Simulation summary

r2SCAN run on GdTl [No. 123] finished: reflectance (λ = 450 nm) = 52 %, reflectance (λ = 550 nm) = 54 %, reflectance (λ = 633 nm) = 51 %, reflectance (λ = 650 nm) = 51 %
r2SCAN run on ZrGe2/SiGe(100) interface finished: interface energy per unit area = 1.02 J/m2
r2SCAN run on 4H-Ge [No. 194], (0001) surface, top layer Ge, then Ge, pattern: 1 of 2 that end so finished: work function Φ = 4.8 eV; vs lab value: Ge (Fd-3m): work function = 4.4 eV (clean surface)
TASK run on LiTa3O8 [P21/c] (remark: doubtful) finished: orientationally averaged effective hole mass (harmonic average) = 2.029 m0
HISS run on CuFeBi [No. 129] finished: calculated band gap = 0.0 eV
optB88-vdW run on Pt2Ge [No. 157], rhodium atom occupying a germanium lattice site (Rh(Ge)) (site 1 of 2), 1 in 9 finished: N(E) within ~0.4 eV of E_F = 0.524 states/eV per atom
r2SCAN run on VGa [No. 123] finished: atomic volume = 14 A^3/atom
r²SCAN+rVV10 run on rock salt NaBr finished: distance between the nearest sodium and bromine atoms = 2.95 Å
r2SCAN run on Hf2CrNi [No. 123] finished: resistivity × MFP, worst axis = 10.1 ×10⁻¹⁶ Ω m², transport spin polarisation = 3 %
HSE06 run on NiMoO3 [No. 148] finished: magnetic moment per atom = 0.2 μB/atom
r2SCAN run on SrRh2GaGe [P4/nmm] finished: imaginary part of the dielectric constant due to interband transitions at 0.5 eV = 43, imaginary part of the dielectric constant due to interband transitions at 0.75 eV = 62, imaginary part of the dielectric constant due to interband transitions at 1 eV = 37, imaginary part of the dielectric constant due to interband transitions at 1.25 eV = 25, imaginary part of the dielectric constant due to interband transitions at 1.5 eV = 22, imaginary part of the dielectric constant due to interband transitions at 2 eV = 15
r2SCAN run on PbSiGe6C2 [No. 25], 2 + 2 superlattice finished: atomic volume = 19 A^3/atom
r2SCAN run on CaSi [No. 62] finished: ΔE_f = -0.6 eV per atom; vs lab value: CaSi (Cmcm): formation enthalpy = -99.21 kJ/mol (powder, 298 K, Knudsen effusion mass spectrometry and microbalance)
vdW-DF-cx run on Rb2Ge3Te5 [C2/m] finished: atomic volume = 36 A^3/atom
r²SCAN+rVV10 shifted to the HSE06 gap run on CdBeTe2 [No. 33] finished: calculated onset energy in excess of the band gap E_g = 0.15 eV, direct-transition absorption onset at α = 10 × 10⁴ cm⁻¹ = 3.47 eV, direct optical absorption coefficient α at λ = 589 nm = 0.00 per μm, limiting efficiency of a 0.5-micrometre-thick solar cell based on the direct absorption spectrum = 5.8 %
r2SCAN run on CuMgFeRuO6 [No. 1] finished: maximum on-site magnetic moment = 3.77 Bohr magnetons, spontaneous magnetization = 0.00 T, E(lowest non-FM order) − E(FM) = -25 meV per magnetic atom